First-principles data

SrHo2S4 (space group Pnma, #62) / DFT (r2SCAN) / mean on-site interatomic force constant (IFC) for Sr 66 N/m / mean on-site interatomic force constant (IFC) for Ho 141 N/m / mean on-site interatomic force constant (IFC) for S 105 N/m
AlTa3S6 (space group P6_3/mcm, #193) / DFT (r2SCAN) / atomic volume 17.4 Å3/atom
NbW2 (space group P-3m1) / DFT (r2SCAN) / average QTAIM atomic volume of Nb 14.0 Å^3 / average QTAIM atomic volume of W 17.7 Å^3
Cd2ZnTeO6 (space group R3) / DFT (r2SCAN) / calculated band-gap energy 1.58 eV
Ca3UNp2N6 (space group C2/m, #12) / DFT (r2SCAN) / Np 5f orbital occupancy per atom 3.9 / centroid of the occupied Np 5f PDOS (EF = 0) -1.11 eV / N 2p orbital occupancy per atom 4.1 / centroid of the occupied N 2p PDOS (EF = 0) -3.19 eV
In2SnC (space group P6_3/mmc, #194) / HISS / atomic volume 19.4 Å3/atom
Ba2CaC6O6N6 (space group R-3, #148) / DFT (r2SCAN) / atomic volume 12.4 Å3/atom; vs lab value: volume = 12.32 Å³/atom (153 K, diffraction)
LiAgIn2Se4 (space group I-4, #82), under biaxial strain of -1% in the (100) plane / GLLB-SC / calculated minimum vertical band gap 1.939 eV
ZrAl (space group P4/mmm, #123) / DFT (r2SCAN) / basal-plane ρλ 8.708 10⁻¹⁶ Ω m² / ρ0λ along c 13.76 10⁻¹⁶ Ω m²
Nb5N6 (space group P6_3/mcm, #193), (20-23) surface plane / DFT (r2SCAN) / surface formation energy 2.20 J m⁻²
K4CdP2 (space group R-3m) / r²SCAN+rVV10 / highest lattice vibrational frequency 380 cm^-1 / highest Γ-point LO phonon wavenumber 380 cm^-1 / centroid of the phonon DOS 127 cm^-1 / TD derived from the average phonon frequency 243 K / largest gap in the vibrational density of states (VDOS) 116 cm^-1 / ZPVE 23.5 meV per atom
Ca2Pt2Cd (space group Immm, #71) / DFT (r2SCAN) / Drude plasma energy 5.1 eV / RMS Fermi speed 0.74 ×10⁶ m/s / density of states at the Fermi level for both spins 0.40 per eV per atom / λ 0.25 / electron-phonon coupling parameter for transport 0.24 / phonon energy ħω where cumulative λtr(ω) reaches λtr/2 9.9 meV
CaSbF5 (space group Cc, #9) / DFT (r2SCAN) / E_hull 61 meV per atom / atomization energy per atom 4.46 eV atom⁻¹ / density 3.67 g/cm3 / formation energy per atom including spin-orbit coupling -3.169 eV atom⁻¹
a-O0.6667Sn0.3333, oxygen vacancy defect / hybrid DFT (HSE06) (remark: this method failed its lab check; a learned potential made the glass; often metastable) / standard deviation of the (+2/0) charge transition level above the VBM across sites 0.23 eV
N-niobium pentoxide (space group C2/m, #12), (30-1) surface plane, O termination above NbO2 / DFT (r2SCAN) / outward displacement of the outermost O atoms relative to the slab centre 0.20 Å
Ca2CoTeO6 (space group P21/c) / hybrid DFT (HSE06) / maximum magnitude of the atomic-sphere moment μ(Co) 2.63 μB; vs lab value: ordered moment = 2.37 μB (for Co, at 2.2 K, by neutron diffraction, on a powder)
Bi2Cu2O2SeS (space group P4mm) / DFT (r2SCAN) / mean vibrational wavenumber of the Bi sublattice 90 cm^-1 / mean vibrational wavenumber of the Cu sublattice 91 cm^-1 / mean vibrational wavenumber of the O sublattice 357 cm^-1 / mean vibrational wavenumber of the Se sublattice 126 cm^-1 / mean vibrational wavenumber of the S sublattice 217 cm^-1
gadolinium zirconate (Gd2Zr2O7) (space group C2/m, #12), absolute temperature 300 K / DFT (r2SCAN) / 50% quantile of the κL-weighted phonon frequency distribution for a 100 nm grain size 57 cm^-1 / 90% quantile of the κL-weighted phonon frequency distribution for a 100 nm grain size 306 cm^-1
Ag2SiP2 (space group I-42d) / DFT (r2SCAN) / root-mean-square displacement of Ag along one axis at 298 K 0.145 Å / root-mean-square displacement of Si along one axis at 298 K 0.082 Å / root-mean-square displacement of P along one axis at 298 K 0.091 Å
BaLa2PtO5 (space group P4/mbm, #127), antisite lanthanum on the barium sublattice / r²SCAN with HSE06 band edges / zero-phonon transition energy for hole capture by the q = 0 defect 2.83 eV / relaxation energy for hole capture in charge state 0 1.10 eV / mean phonon energy ħω for hole capture at q = 0 66 meV / lower bound on the HR factor for hole capture at charge 0 16.8 / classical hole capture barrier from the configuration coordinate diagram (initial charge 0) 0.68 eV / PL peak position for radiative hole capture by the 0 charge state 1.73 eV
AcRh2Sn (space group R-3m, #166) / DFT (r2SCAN) / DOS at the Fermi level (SOC included) 0.47 per eV per atom
UOI3 (space group C2/m, #12) / r²SCAN+rVV10 shifted to the HSE06 gap / long-wavelength refractive index 2.51 / high-frequency relative permittivity 6.29 / refractive index at 589 nm 2.99 / optical anisotropy Δn in the long-wavelength limit 0.332 / optical birefringence at 589 nm 0.592 / energy at which direct absorption first reaches 1 per micrometre 1.47 eV
CaTi2O5 (space group C2, #5), n-type carriers / r²SCAN with spin–orbit coupling / Seebeck coefficient at 900 K and a carrier concentration of 1e+18 cm⁻³ -686 μV/K / Seebeck coefficient at 900 K and a carrier concentration of 1e+19 cm⁻³ -488 μV/K / Seebeck coefficient at 900 K and a carrier concentration of 1e+20 cm⁻³ -293 μV/K / Seebeck coefficient at 900 K and a carrier concentration of 1e+21 cm⁻³ -120 μV/K
TlAc4I5 (space group C2/m, #12) / r²SCAN+rVV10 / DOS at the Fermi level (SOC included) 0.51 per eV per atom
Sr2LaYS4 (space group P2/m, #10) / r²SCAN+rVV10 / elastic constant C46 23.5 GPa
YbNi4Au (space group F-43m, #216), (110) surface plane, YbNi2Au termination above 2 Ni / DFT (r2SCAN) / work function φ 3.67 eV
KVPO4·H2O (space group Pmn2_1, #31) / hybrid DFT (HSE06) / calculated band-gap energy 3.70 eV
Y4In2O (space group P2_1/m, #11), +2% biaxial strain in (001), no Poisson relaxation / SOGGA11 / D(E) averaged from about 0.4 eV below to about 0.4 eV above EF 0.577 states/eV per atom
Ta2GeC (space group R3m) / AM05 / D(E) averaged from about 0.2 eV below to about 0.2 eV above EF 0.299 states/eV per atom / ⟨vF⟩ 5.805 10⁵ m/s
Sc2Hf3Pt3Cu2Sn5 (space group C2) / DFT (r2SCAN) / magnetization M 0.00 μ_B/atom
Rb2TaNbO6 (space group Imm2) / hybrid DFT (HSE06) / electron band mass 0.56 m_e
quartz-structured SiO2(0001)/W(110) interface / r²SCAN+rVV10 (remark: this method failed a lab check: a work of adhesion's change between two substrates) / interfacial work of separation 0.320 J m⁻² / effective work of adhesion min(W_sep, 2γ_metal) 0.319 J m⁻² / contact angle 157 degrees